DFT results

Compound & Symmetry & Functional & Result & measured \\
\hline
MgTeO4 & Cmmm & r²SCAN & average phonon frequency of the Mg atoms 329 cm^-1; average phonon frequency of the Te atoms 253 cm^-1; average phonon frequency of the O atoms 480 cm^-1 & - \\
AcSI & R-3m, No. 166 & r2SCAN+rVV10 & average phonon frequency of the Ac atoms 85 cm^-1; average phonon frequency of the S atoms 227 cm^-1; average phonon frequency of the I atoms 70 cm^-1 & - \\
BaFe2As2 & I4/mmm & r²SCAN & mean phonon frequency 153 cm^-1; equivalent Debye temperature for the first phonon frequency moment 294 K; maximum phonon gap 0 cm^-1; zero-point vibrational energy (ZPVE) 28.5 meV per atom; specific heat at constant volume at 298 K 0.296 J/(g K) & Debye temperature 297 K (in the antiferromagnetic phase, from the low-temperature heat capacity, on a single crystal) \\
rhombohedral B$_{4}$C & - & r²SCAN & average phonon frequency of the B atoms 739 cm^-1; average phonon frequency of the C atoms 786 cm^-1 & - \\